In the lab, AgInTe2 (diamond-like, I-42d) shows a longitudinal speed of sound of 3.159 km/s (ceramic, ultrasonic resonance interference) and a transverse speed of sound of 1.516 km/s (ceramic, ultrasonic resonance interference). At the PET-MAD-S 1.6 (machine-learned potential) level, AgInTe2 (space group R3m) shows a G_VRH of 9.71 GPa, a Young's modulus E in the Hill approximation of 26.79 GPa, a relative energy vs. the I-42d polymorph of 56.56 meV per atom, a Poisson's ratio (Voigt–Reuss–Hill average) of 0.379, a speed of sound (longitudinal, polycrystalline) of 2.930 km s⁻¹ and a transverse elastic wave velocity in the polycrystal of 1.293 km s⁻¹.
At the HSE level, chalcopyrite CuInS2 shows a net magnetization of 0.0 μ_B/atom.
According to HSE06 with spin-orbit coupling, Ag3NbSe4 (space group P-43m) has an offset of the lowest direct bandgap above the fundamental bandgap (HSE06 hybrid functional with spin–orbit interaction) of 0.41 eV and a HSE06 energy gap without minus with spin-orbit interaction of 0.04 eV.
At the r2SCAN+rVV10 level, C3H6MnN4O4 (space group Pca21) shows an energy above the hull (EAH) of 175 meV per atom, a cohesive energy (E_coh) of 4.59 eV per atom and a crystal density of 2.18 g/cc.
At the r2SCAN+U level, CrSO4·3H2O (space group Cc) shows an AFM–PM transition temperature T_N of 4.4 K, a mean-field ordering temperature of 7.3 K, a paramagnetic Curie–Weiss temperature of -6.7 K, a magnon bandwidth of 1.0 meV, a maximum magnon propagation speed of 0.80 km s⁻¹ and a minimum magnon velocity v_min of 0.24 km s⁻¹.
According to r2SCAN+rVV10, Fm-3m SrS(100) on Fm-3m PbS(100), fit 2 has a work of separation of 0.439 J m⁻², a shortest nearest-neighbour distance across the interface of 3.01 Å and an interface dipole Δ of -0.579 eV.
At the PBEsol0 level, AgZnInSe3 (space group Cm) shows a calculated minimum direct band gap of 1.440 eV.
At the r²SCAN level, a dilute Ir solute in Ti4BN2 (space group Cmcm) (remark: it replaces B) shows a dissolution enthalpy under solute-saturated conditions of 2.01 eV and a volume change of 11.8 Å³ per solute atom.
According to HSE, Te vacancy in CaTe3O8 (space group C2/c) (site 8f at 0.22 0.09 0.86) has a trap level E_t − E_v (2−/4−) of 1.79 eV and a trap depth E_c − E_t (2−/4−) of 1.91 eV.
According to SOGGA11, Al4N3As (space group Cm) has a mean atomic volume of 13 A^3/atom.
At the HSE level, SrCd2F6 (space group P-31m) shows a calculated min. direct gap of 6.47 eV and a calculated E_gap with SO coupling of 6.15 eV.
According to r²SCAN, AgMnF6 (space group P-1) has a shear modulus μ of 18 GPa and a Young's modulus E of 45 GPa.